Simulation summary

* W6PtRh [P4/mmm]: DFT-PBEsol volume 15 Å³/atom
* monoclinic Li$_2$Mn$_2$(SO$_4$)$_3$ [C2/c]: r2SCAN+U volume 12 Å³/atom
* tetragonal Mo-Cu-Al compound MoCuAl$_2$ [P4/mmm]: OFR2 volume 14 Å³/atom
* orthorhombic Ag$_2$GeO$_3$ [P2$_1$2$_1$2$_1$]: DFT (r2SCAN) volume 14 Å³/atom
* cubic titanium zinc nitride Ti$_3$ZnN [Pm$\bar{3}$m]: MACE-MPA-0 (machine-learned potential) volume 14 Å³/atom
* monoclinic K2TiI2Br4 [C2/m, no. 12]: r2SCAN+rVV10 volume 33 Å³/atom
* rhombohedral platinum telluride PtTe [R$\bar{3}$m]: r2SCANh volume 23 Å³/atom; vs measured: volume = 22.65 Å³/atom (diffraction)
* tetragonal Cs$_2$SeF$_2$Cl$_4$ [I4/mmm]: WC volume 28 Å³/atom